Computed values

## YFe intermetallic (R3̄m)
r2SCAN results
average volume per atom: 23.6 Å³/atom

## AlB2-type manganese diboride
HISS results
average volume per atom: 8.5 Å³/atom
experiment: volume = 7.93 Å³/atom (diffraction)

## Sr₃(BO₃)P (P6₃/mmc)
r2SCAN results
average volume per atom: 19.1 Å³/atom
experiment: volume = 19.02 Å³/atom (diffraction)

## LaYNi2Te5 (P1)
r2SCAN+rVV10 results
average volume per atom: 30.0 Å³/atom

## Ge₂Bi₂Se₅ (R3m)
r2SCAN+rVV10 results
average volume per atom: 26.6 Å³/atom

## calcium iridium indium germanide (Ca₂Ir₄InGe₃) (P4̄m2)
PBEsol results
average volume per atom: 18.4 Å³/atom

## C₇H₅BrN₂ (P2₁/c)
r2SCAN+rVV10 results
average volume per atom: 10.8 Å³/atom

## AlSnSbO₆ (P3̄1c)
r2SCAN results
average volume per atom: 10.7 Å³/atom

## sodium thallium sulfide (NaTlS₂) (Pna2₁)
r2SCAN+rVV10 results
average volume per atom: 27.7 Å³/atom

## InAt (Fm3̄m)
r2SCAN+SOC results
average volume per atom: 44.3 Å³/atom

## bismuth tin sulfide (Bi₂SnS₅) (P2₁/m)
r2SCAN+rVV10 results
average volume per atom: 25.3 Å³/atom

## Hg₂SiF₆ (P1̄)
r2SCAN+rVV10 results
average volume per atom: 14.3 Å³/atom

## Sc₂TiRu₂ intermetallic (Cmmm)
r2SCAN results
average volume per atom: 18.3 Å³/atom

## lead tin sulfide (PbSnS₂) (Amm2)
r2SCAN+rVV10 results
average volume per atom: 24.7 Å³/atom

## gadolinium aluminum oxide (GdAl₃₁O₄₈) (P1)
r2SCAN results
average volume per atom: 8.5 Å³/atom

## SrCd₂Pt intermetallic (Cmcm)
HSE06 results
average volume per atom: 24.5 Å³/atom

## sodium copper gold oxide (Na₃Cu₂AuO₆) (C2/m)
r2SCAN+U results
average volume per atom: 12.1 Å³/atom

## TlRbLi₂TeSe (Pm), -1.5% equibiaxial strain in (001)
PET-OMat-S (machine-learned potential) results
average volume per atom: 28.4 Å³/atom

## lanthanum boride (La₂B₅) (P2₁/c)
r2SCAN results
average volume per atom: 14.3 Å³/atom

## titanium tantalum boride (TiTaB₂) (P2₁/m)
r2SCAN results
average volume per atom: 10.9 Å³/atom

## Li2InCl3 (Immm)
HSE06 results
average volume per atom: 22.7 Å³/atom

## Ru₅Ni intermetallic (P6̄m2), at 5 GPa
r2SCAN-L results
average volume per atom: 13.1 Å³/atom

## sodium ytterbium fluoride (Na₃YbF₇) (Cm)
r2SCAN results
average volume per atom: 13.8 Å³/atom

## strontium palladium gold silicide (SrPdAuSi₂) (F222)
HSE06 results
average volume per atom: 19.1 Å³/atom